{"formula": "PbSe", "case": "sheet, two layers, parallel, Pb over a hollow", "xc": "HSE06", "calculated bandgap energy [eV]": 0.55}
{"formula": "Ni6AlTe2", "sg": "I4mm", "xc": "r²SCAN", "crystallographic density D_x [g/cm3]": 8.17, "energy relative to competing phases [meV atom⁻¹]": 52, "cohesive energy E_c [eV per atom]": 4.26, "total density of states (TDOS) at E_F [per eV per atom]": 0.52}
{"formula": "Li₂MgCl₄", "sg": "Imma", "xc": "HSE06", "calculated smallest valence-to-conduction band separation at the same k-point [eV]": 6.88}
{"formula": "In₂SeS", "case": "2D sheet, biaxial in-plane strain ε = +1.5%", "xc": "PBEsol", "ΔE vs. the undeformed cell [meV atom⁻¹]": 3.274, "average in-plane stress (tensile positive) [N/m]": 1.060}
{"formula": "RuCo₂Si₆", "sg": "P-3m1", "case": "+2% (11-20) biaxial strain, out-of-plane dimension fixed", "xc": "PBEsol", "calculated bandgap energy [eV]": 0.00}
{"formula": "AsOBr", "sg": "P21", "xc": "r²SCAN+rVV10", "crystallographic density D_x [g/cm3]": 4.03, "energy relative to competing phases [meV atom⁻¹]": 2, "cohesive energy E_c [eV per atom]": 3.40}
{"formula": "NbRuNiSi2", "sg": "I-4m2", "xc": "PBEsol", "electronic DOS in a window of about ±0.2 eV centered on the Fermi energy [states/eV per atom]": 0.550, "Hill-averaged shear modulus G_H [GPa]": 86.65, "E_VRH [GPa]": 229.4, "elastic stiffness constant C11 [GPa]": 302.0, "elastic stiffness constant C12 [GPa]": 178.3, "elastic stiffness constant C13 [GPa]": 157.6}
{"formula": "RuNiAl₂", "sg": "P4/mmm", "case": "(110) face, 6.3 Å slab", "xc": "PET-OMat-S (machine-learned potential)", "surface formation energy [J m⁻²]": 1.88}
{"formula": "Tl₂InI₃", "sg": "Cmmm", "case": "at p = 3 GPa", "xc": "LAK", "orientationally averaged effective hole mass (harmonic average) [m_0]": 0.304}
{"formula": "RbCu₃Te₂", "sg": "C2/m", "xc": "the Wannier-Mott model (on r²SCAN's masses and permittivity)", "exciton radius in the hydrogenic Wannier-Mott model [angstrom]": 35.4, "excitonic binding energy E_B from the Mott–Wannier model [eV]": 0.025}
{"formula": "BaPbSn2Se6", "sg": "P4/mmm", "xc": "PW91", "remark": "doubtful", "electronic DOS in a window of about ±0.2 eV centered on the Fermi energy [states/eV per atom]": 0.411}
{"formula": "rock-salt NaBr", "case": "at p = 1.5 GPa", "xc": "HSE06", "calculated direct band gap [eV]": 5.504, "experimental value": "NaBr (Fm-3m) at ambient pressure: band gap = 7.1 eV"}
{"formula": "Y2GaGe2", "sg": "P4/mbm", "xc": "r²SCAN", "volume [Å3/atom]": 21.8}
{"formula": "BaGe₂", "sg": "P-3m1", "xc": "PBEsol", "electrical resistivity at 300 K [uOhm cm]": 44.4}
{"formula": "LiCu2S2", "sg": "P3m1", "xc": "r²SCAN", "volume [Å3/atom]": 15.5}
{"formula": "CsCl-type CaCd", "xc": "PBEsol", "crystallographic density D_x [g/cm3]": 4.726, "average nearest-neighbour interatomic distance [angstrom]": 3.265, "cell parameter a [angstrom]": 3.770, "average Ca-site bond length (8 nearest neighbors) [angstrom]": 3.265, "experimental value": "a = 3.83 Å (bcc)"}